Computed values

1. Sc5Pd4Cu (P4/mmm): r2SCAN ΔE$_{hull}$ 0.0 meV per atom, cohesion energy 4.82 eV per atom, N(E$_{F}$) 0.63 per eV per atom, γ$_{bare}$ 14.8 mJ/(mol K²), ρ 6.70 g/cm3
2. Ca2Mg(CO3)3 (P31c): r2SCAN isochoric heat capacity C$_{V}$ at T = 50 K 36 J/(mol K), isochoric heat capacity C$_{V}$ at T = 100 K 105 J/(mol K), isochoric heat capacity C$_{V}$ at T = 200 K 188 J/(mol K), isochoric heat capacity C$_{V}$ at T = 298 K 232 J/(mol K), isochoric heat capacity C$_{V}$ at T = 600 K 309 J/(mol K), isochoric heat capacity C$_{V}$ at T = 1000 K 345 J/(mol K)
3. B2 IrAl: r2SCAN ΔE$_{hull}$ 0.0 meV per atom, cohesion energy 6.40 eV per atom, N(E$_{F}$) 0.18 per eV per atom, γ$_{bare}$ 0.86 mJ/(mol K²), ρ 13.58 g/cm3, ΔE$_{f}$ with SOC -1.010 eV per atom [lab value: density 13.709 g/cm³ (X-ray), formation enthalpy -185.5 kJ/mol (powder, direct synthesis calorimetry)]
4. trigonal TiV$_{3}$Al$_{2}$C$_{2}$ (P3m1): r2SCAN ΔE$_{hull}$ 5 meV per atom, cohesion energy 5.77 eV per atom, N(E$_{F}$) 0.52 per eV per atom, γ$_{bare}$ 9.76 mJ/(mol K²), ρ 4.71 g/cm3